First-principles data

Compound & Space group & System & experimental value & Theory & Result \\
\hline
α-Zr & - & - & linear thermal expansion coefficient 5.7 10⁻⁶/K (hcp), Grüneisen parameter 0.83, heat capacity 25.2 J/(mol K) (hexagonal, 298 K), standard entropy 39 J/(mol K) (298.15 K, evaluated compilation) & PET-OMAD-S (machine-learned potential) & frequency of the lowest Γ-point optical mode (negative values denote imaginary frequencies) 66.16 cm⁻¹; mean coefficient of linear thermal expansion at T = 300 K 6.705 10⁻⁶/K; average Grüneisen parameter at 300 K 0.981; CP(T = 300 K) 24.28 J/(mol K); entropy at 298.15 K 39.32 J/(mol K) \\
anatase (TiO2) & - & at 7.5 GPa & TiO2 (anatase, I41/amd) at ambient pressure: linear thermal expansion coefficient 10.2 10⁻⁶/K (polycrystal), heat capacity 55.26 J/(mol K) (298.16 K, corrected for H2O content), standard entropy 50 J/(mol K) (298.15 K); TiO2 (phase not stated) at ambient pressure: Grüneisen parameter 1.72 & PET-OMAD-S (machine-learned potential) & frequency of the lowest Γ-point optical mode (negative values denote imaginary frequencies) 145.3 cm⁻¹; mean coefficient of linear thermal expansion at T = 300 K 4.347 10⁻⁶/K; average Grüneisen parameter at 300 K 0.828; CP(T = 300 K) 55.02 J/(mol K); entropy at 298.15 K 50.58 J/(mol K) \\
rhombohedral aluminum sulfide (Al2S3) & No. 167 & - & Al2S3 (P61): heat capacity 105.1 J/(mol K) (298.15 K, evaluated compilation), standard entropy 116.9 J/(mol K) (298.15 K, evaluated compilation) & PET-OMAD-S (machine-learned potential) & frequency of the lowest Γ-point optical mode (negative values denote imaginary frequencies) 168.0 cm⁻¹; mean coefficient of linear thermal expansion at T = 300 K 8.553 10⁻⁶/K; average Grüneisen parameter at 300 K 1.227; CP(T = 300 K) 108.20 J/(mol K); entropy at 298.15 K 107.95 J/(mol K) \\
NbRu2Al & Fm-3m & at 6 GPa & - & PET-OMAD-S (machine-learned potential) & frequency of the lowest Γ-point optical mode (negative values denote imaginary frequencies) 217.3 cm⁻¹; mean coefficient of linear thermal expansion at T = 300 K 5.867 10⁻⁶/K; average Grüneisen parameter at 300 K 1.700; CP(T = 300 K) 90.20 J/(mol K); entropy at 298.15 K 98.44 J/(mol K) \\
trigonal Ga3Ni2 intermetallic & No. 164 & - & - & PBEsol & frequency of the lowest Γ-point optical mode (negative values denote imaginary frequencies) 128.7 cm⁻¹; mean coefficient of linear thermal expansion at T = 300 K 12.60 10⁻⁶/K; linear thermal expansion coefficient perpendicular to the c axis at 300 K 13.70 10⁻⁶/K; linear thermal expansion coefficient parallel to the c axis at 300 K 10.39 10⁻⁶/K; average Grüneisen parameter at 300 K 1.865; CP(T = 300 K) 120.35 J/(mol K) \\
γ-MgAgSb & - & at 3 GPa & MgAgSb (F-43m) at ambient pressure: linear thermal expansion coefficient 21 10⁻⁶/K (300 to 693 K, high-temperature powder X-ray diffraction) & PET-OMAD-S (machine-learned potential) & frequency of the lowest Γ-point optical mode (negative values denote imaginary frequencies) 146.2 cm⁻¹; mean coefficient of linear thermal expansion at T = 300 K 17.11 10⁻⁶/K; average Grüneisen parameter at 300 K 2.135; CP(T = 300 K) 73.92 J/(mol K); entropy at 298.15 K 115.83 J/(mol K) \\
cubic tungsten ruthenium silicide (WRuSi) & No. 216 & - & - & PET-OMAD-S (machine-learned potential) & frequency of the lowest Γ-point optical mode (negative values denote imaginary frequencies) 207.5 cm⁻¹; mean coefficient of linear thermal expansion at T = 300 K 6.854 10⁻⁶/K; average Grüneisen parameter at 300 K 2.059; CP(T = 300 K) 68.58 J/(mol K); entropy at 298.15 K 82.80 J/(mol K) \\
Sr2Bi & I4/mmm & - & - & PET-OMAD-S (machine-learned potential) & frequency of the lowest Γ-point optical mode (negative values denote imaginary frequencies) 47.17 cm⁻¹; mean coefficient of linear thermal expansion at T = 300 K 16.04 10⁻⁶/K; linear thermal expansion coefficient perpendicular to the c axis at 300 K 18.30 10⁻⁶/K; linear thermal expansion coefficient parallel to the c axis at 300 K 11.52 10⁻⁶/K; average Grüneisen parameter at 300 K 1.137; CP(T = 300 K) 75.00 J/(mol K) \\
InGaN2 & R3m & - & - & PET-OMAD-S (machine-learned potential) & frequency of the lowest Γ-point optical mode (negative values denote imaginary frequencies) 101.3 cm⁻¹; mean coefficient of linear thermal expansion at T = 300 K 4.567 10⁻⁶/K; linear thermal expansion coefficient perpendicular to the c axis at 300 K 4.969 10⁻⁶/K; linear thermal expansion coefficient parallel to the c axis at 300 K 3.764 10⁻⁶/K; average Grüneisen parameter at 300 K 0.866; CP(T = 300 K) 76.00 J/(mol K) \\
stannite-type Cu2ZnGeS4 & - & - & - & PBEsol & frequency of the lowest Γ-point optical mode (negative values denote imaginary frequencies) 80.54 cm⁻¹; mean coefficient of linear thermal expansion at T = 300 K 7.753 10⁻⁶/K; average Grüneisen parameter at 300 K 0.962; CP(T = 300 K) 180.88 J/(mol K); entropy at 298.15 K 238.88 J/(mol K) \\
AgInTe2 chalcopyrite & - & - & linear thermal expansion coefficient 5.5 10⁻⁶/K & PET-OMAD-S (machine-learned potential) & frequency of the lowest Γ-point optical mode (negative values denote imaginary frequencies) 32.53 cm⁻¹; mean coefficient of linear thermal expansion at T = 300 K 11.07 10⁻⁶/K; average Grüneisen parameter at 300 K 1.088; CP(T = 300 K) 98.32 J/(mol K); entropy at 298.15 K 188.36 J/(mol K) \\
rhombohedral potassium lutetium sulfide (KLuS2) & No. 166 & - & - & PBEsol & frequency of the lowest Γ-point optical mode (negative values denote imaginary frequencies) 99.81 cm⁻¹; mean coefficient of linear thermal expansion at T = 300 K 14.66 10⁻⁶/K; linear thermal expansion coefficient perpendicular to the c axis at 300 K 11.94 10⁻⁶/K; linear thermal expansion coefficient parallel to the c axis at 300 K 20.10 10⁻⁶/K; average Grüneisen parameter at 300 K 1.335; CP(T = 300 K) 95.20 J/(mol K) \\
half-Heusler MgNiSb & - & - & - & PBEsol & frequency of the lowest Γ-point optical mode (negative values denote imaginary frequencies) 178.0 cm⁻¹; mean coefficient of linear thermal expansion at T = 300 K 13.16 10⁻⁶/K; average Grüneisen parameter at 300 K 1.697; CP(T = 300 K) 72.30 J/(mol K); entropy at 298.15 K 95.04 J/(mol K) \\
nickeline (NiAs) & - & - & - & PET-OMAD-S (machine-learned potential) & frequency of the lowest Γ-point optical mode (negative values denote imaginary frequencies) 130.8 cm⁻¹; mean coefficient of linear thermal expansion at T = 300 K 13.03 10⁻⁶/K; linear thermal expansion coefficient perpendicular to the c axis at 300 K 10.14 10⁻⁶/K; linear thermal expansion coefficient parallel to the c axis at 300 K 18.79 10⁻⁶/K; average Grüneisen parameter at 300 K 1.997; CP(T = 300 K) 48.20 J/(mol K) \\
cubic MgAgSn intermetallic & No. 216 & - & - & PET-OMAD-S (machine-learned potential) & frequency of the lowest Γ-point optical mode (negative values denote imaginary frequencies) 138.3 cm⁻¹; mean coefficient of linear thermal expansion at T = 300 K 14.39 10⁻⁶/K; average Grüneisen parameter at 300 K 1.449; CP(T = 300 K) 73.41 J/(mol K); entropy at 298.15 K 119.49 J/(mol K) \\
rutile OsO2 & - & - & linear thermal expansion coefficient 0 10⁻⁶/K (rutile, along c, 298 K), heat capacity 57.09 J/(mol K) (tetragonal, 298 K), standard entropy 51.882 J/(mol K) (298 K) & PBEsol & frequency of the lowest Γ-point optical mode (negative values denote imaginary frequencies) 153.5 cm⁻¹; mean coefficient of linear thermal expansion at T = 300 K 2.388 10⁻⁶/K; average Grüneisen parameter at 300 K 0.770; CP(T = 300 K) 54.60 J/(mol K); entropy at 298.15 K 52.08 J/(mol K) \\